RbNdMo₂O₈ (Pbcn, no. 60), Mg_{Nd} defect; r2SCAN with HSE06 band edges; zero-phonon line for electron capture in charge state 0: 3.56 eV; lattice reorganization energy λ (e⁻ capture, initial q = 0): 1.69 eV; mean phonon energy E_ph for capture of an electron by the 0 charge state: 58 meV; classical barrier for electron capture by multiphonon emission at a center of charge 0: 0.52 eV; peak emission energy E_em for electron capture at charge 0 (if radiative): 1.87 eV; emission FWHM at 300 K for electron capture in charge state 0: 0.82 eV
Sc₂RuGeSi (C2/m, no. 12); r2SCAN; elastic modulus c11: 213 GPa; elastic modulus c12: 87.3 GPa; elastic modulus c13: 63.9 GPa; elastic modulus c22: 213 GPa; elastic modulus c23: 81.6 GPa; elastic modulus c33: 226 GPa
NH4NaMnP2O7·3H2O (Cc); r2SCAN+U shifted to the HSE06 gap; long-wavelength refractive index: 1.56; high-frequency relative permittivity: 2.45; optical constant n at 589 nm: 1.58; optical anisotropy Δn in the long-wavelength limit: 0.009; birefringence value (Δn) at λ = 589 nm: 0.009; Abbe's number: 74
VRhIrPt (Pmmm, no. 47); r2SCAN; net magnetization: 0.14 μB per atom
BaCaMgP2 (Cmc21); r2SCAN+rVV10; Ba 5p electron count per atom (filled states): 6.0; occupied Ba 5p band center relative to the valence band maximum: -13.16 eV; P 3p electron count per atom (filled states): 5.0; occupied P 3p band center relative to the valence band maximum: -1.56 eV
Ag₂Ti₄O₉ (C2/m, no. 12), Ag_{Ti} defect, 4i site at (0.3, 0, 0.61); DD-RSH-CAM; triple acceptor level (2−/3−) above E_v: 1.35 eV; triple acceptor level (2−/3−) below E_c: 2.90 eV
cubic Laves phase LaRu₂; r2SCAN (remark: the magnetic order is undecided); maximum local magnetic moment: 0.58 μ_B; net magnetization: 0.00 T; magnitude of the spin polarisation P at the Fermi energy: 0.00 %; energy gain of the FM state over the most stable alternative spin configuration: -1 meV per magnetic atom
Eu₃Rh (Pnma, no. 62); r2SCAN; maximum local magnetic moment: 6.87 μ_B; net magnetization: 2.08 T; magnitude of the spin polarisation P at the Fermi energy: 36 %; energy gain of the FM state over the most stable alternative spin configuration: 39 meV per magnetic atom
TiOCl (Pmmn); r2SCAN0; elastic tensor component C33: 13.9 GPa; elastic tensor component C44: 5.5 GPa; elastic tensor component C66: 54.8 GPa
GaOBr (Pca2₁, no. 29); r2SCAN+rVV10; m_h* along a: 1.1 m_0; effective mass of holes in the c direction: 1.5 m_0; m_h* (∥ b): 13 m_0
MgZr₂Rh (P4mm, no. 99), +1.5% axial strain along [110] at fixed cross-section; HSE06; lowest zone-center optical phonon frequency (negative if imaginary): 122.8 1/cm
C₂₆H₂₆S₂ (P1̄, no. 2); r2SCAN+rVV10; conduction-band effective mass: 4.80 m_0
β-Si₃N₄; PBEsol; lowest zone-center optical phonon frequency (negative if imaginary): 173.9 1/cm; lattice thermal conductivity (κ_xx + κ_yy + κ_zz)/3 at 300 K: 155.1 W m⁻¹ K⁻¹; lattice thermal conductivity κ_⊥ (normal to c) at 300 K: 104.9 W m⁻¹ K⁻¹; lattice contribution to the c-axis thermal conductivity at 300 K: 255.6 W m⁻¹ K⁻¹; orientation-averaged phonon thermal conductivity at 300 K for isotopically pure material: 161.8 W m⁻¹ K⁻¹ [measured: thermal conductivity 30 W/(m K) (ceramic, hot-pressed, average of commercial grades), thermal conductivity 69 W/(m K) (in the basal plane, 300 K), thermal conductivity 180 W/(m K) (β, along c, from thermal diffusivity)]
pyrochlore WO₃; r2SCAN+U; cell volume per atom: 16.8 Å3/atom [measured: WO3 (P21/c): volume 13.22 Å³/atom (diffraction)]
Li₄TaNb₃O₁₂ (R3, no. 146), W_{Nb} defect, at (0, 0, 0.11), Wyckoff 3a; r2SCAN with HSE06 band edges (remark: further charges may be stable); PL FWHM (300 K, hole capture, initial charge 0): 0.53 eV
Mg₄CdSe₅ (R3m, no. 160), temperature: 300; Boltzmann equation in PET-MAD, on a structure that the potential relaxed and DFT didn't; average κ_L at 300 K (MLIP, BTE): 9.32 W m⁻¹ K⁻¹; BTE-calculated κ_latt in the direction of easiest heat flow at 300 K (ML interatomic potential): 11.32 W m⁻¹ K⁻¹; smallest principal value of the MLIP-based BTE lattice thermal conductivity tensor at 300 K: 5.31 W m⁻¹ K⁻¹; ratio of largest to smallest principal lattice thermal conductivity at 300 K from the phonon Boltzmann equation with a machine-learnt potential: 2.13; average lattice thermal conductivity without isotope scattering at 300 K from the Boltzmann transport equation with a machine-learned interatomic potential: 9.98 W m⁻¹ K⁻¹; mode-averaged relative phonon linewidth ⟨Γ/ω⟩ (MLFF + BTE, 300 K): 0.99 %